1. Ni5FeCoMn (P4/mmm, #123): MEAM (force field) bulk modulus K 180 GPa
2. ordered In0.4Ga0.4Al0.2Sb (R3m, #160), (11-20) facet, film thickness 9.0 Å: r2SCAN calculated min. direct gap 1.229 eV
3. GaAl2AsSb2 (Cm): HSE06@PBE calculated band gap E_g 1.37 eV
4. α-magnesium antimonide, +1.5% (0001) biaxial strain: r2SCAN volume 26.8 Å³ per atom; vs lab value: unstrained Mg3Sb2 (P-3m1): volume 26.18 Å³/atom (diffraction)
5. ZrSiO4 (I41/amd), (110) surface, 7.1 Å film: RPBE surface ionization potential (IP) 7.54 eV
6. Co4IrSi10 (I4/mmm, #139): GFN1-xTB (tight binding) bulk modulus K 167 GPa
7. T-lanthanum cuprate (I4/mmm, #139), +1% (001) biaxial strain: PBE calculated band gap E_g 0.00 eV
8. Sn5Sb2Te8 (R-3m, #166): r2SCAN+rVV10 volumetric mass density 6.36 g/cm3, decomposition energy ΔE_d (compound minus competing phases) 5 meV/atom, cohesive energy 3.09 eV/atom
9. BaKAs (F-43m, #216): evGW0 from r2SCAN evGW0 direct band gap 2.44 eV
10. ordered InP0.5As0.5 (I-42d, #122): LDA bulk modulus K 66 GPa
11. LaK3Sb2 (I-42d, #122): r2SCAN+rVV10 formation energy -0.78 eV/atom
12. RbKTe3 (Pmmn): r2SCAN magnetic moment 0.00 μB per atom
13. HfWO4 (Cmmm), -0.5% biaxial strain in the (001) plane: r2SCAN maximum first-shell bond length around tungsten 2.052 angstrom, out-of-plane strain normal to (001) 0.629 %
14. CrMn3Te4 (P63/mmc, #194): r2SCAN+rVV10 maximum on-site magnetic moment 4.37 Bohr magnetons, magnetisation μ_0M 0.25 T, absolute value of the spin polarization at E_F 100 %, energy of the lowest non-ferromagnetic order relative to the ferromagnetic state -100 meV per magnetic atom
15. ZnAgN (F-43m, #216): r2SCAN formation energy 0.72 eV/atom
16. AlLu3N (Pm-3m, #221): r2SCAN r2SCAN resistivity of a square wire of width 8 nm at room temperature 57.6 μΩ·cm
17. BCN (Amm2, #38): r2SCAN formation energy -0.81 eV/atom
18. Sb2As2Te3 (R-3m, #166): r2SCAN+rVV10 magnetic moment 0.00 μB per atom
19. CdSb2O6 (P-31m, #162): r2SCAN+rVV10 magnetic moment 0.00 μB per atom
20. In2MgSe2S2 (R-3m, #166): r2SCAN+rVV10 formation energy -0.99 eV/atom
21. Ni2MoP3 (P-6m2, #187): r2SCAN calculated band gap E_g 0.00 eV
22. galena (lead(II) sulfide) (Fm-3m, #225): GW (G₀W₀@PBE) calculated min. direct gap 0.763 eV; vs lab value: smallest direct gap 0.41 eV (rocksalt, 300 K, direct)
23. CoCaF4 (P2/c, #13), double counting: following, kelvin: 600: PBEsol+DMFT at 600 K, paramagnetic DMFT gap in the paramagnetic phase 6.7 eV, maximum single-axis long-lived local moment of the paramagnetic phase from DMFT 2.9 Bohr magnetons, largest unscreened (instantaneous) local moment along one axis within DMFT 2.95 Bohr magnetons
24. CdCl2, Sb substituting for Cd in a sheet, 25% Sb: LDA total spin moment per cell 1 Bohr magnetons, maximum atom-resolved spin moment 0.328 Bohr magnetons
25. nitrogen-doped GeO2 with a dopant concentration of 10^15 cm⁻³, grown at 1100 °C and anion share 1: VASP (PBEsol with hybrid band edges) acceptor transition level relative to the VBM 2.67 eV
26. BaCuF5 (C2/c): r2SCAN volumetric mass density 4.86 g/cm3, decomposition energy ΔE_d (compound minus competing phases) 33 meV/atom, cohesive energy 4.25 eV/atom
27. potassium calcium fluoride (KCaF3) (Cmcm, #63), temperature: 300: r2SCAN highest principal lattice thermal conductivity (LTC) at room temperature from an r2SCAN phonon BTE calculation 3.64 W/m·K, minimum principal component of κ_ph(300 K) from the BTE at the r²SCAN level 1.57 W/m·K, max/min LTC anisotropy at room temperature (DFT-r2SCAN + BTE) 2.31, mean κ_lat at room temperature with no phonon–isotope scattering (r2SCAN phonon BTE) 2.64 W/m·K, ⟨Γ/ω⟩ (phonon BTE, r2SCAN, 300 K) 4.1 %, r2SCAN BTE coherent share of κ_lat at room temperature 15 %
28. Ti2InN (P63/mmc): PBE mean density of states in a window of roughly ±0.2 eV centred on E_F 0.568 states/eV per atom
29. Sb2S3 (C2/m), sheet, 1 layer: PBE+D3(BJ) cleavage energy 0.31 J/m²
30. lithium sodium carbonate (NaLiCO3) (P-6, #174): r2SCAN formation energy -1.94 eV/atom
31. lead bromide iodide (PbIBr), nanosheet: r2SCAN+rVV10 ionization potential (IP) 6.75 eV
32. GaAs, doped with 10^17.85 cm⁻³ Zn, grown at 720 °C with anion share 0.38 and 10^−1 bar of hydrogen, annealed at 400 °C: VASP (PBEsol with hybrid band edges) log₁₀ of the valence-band hole concentration in cm⁻³ 17.78, log10 of the compensating charge concentration in cm⁻³ 12.94, dopant supersaturation -0.682 eV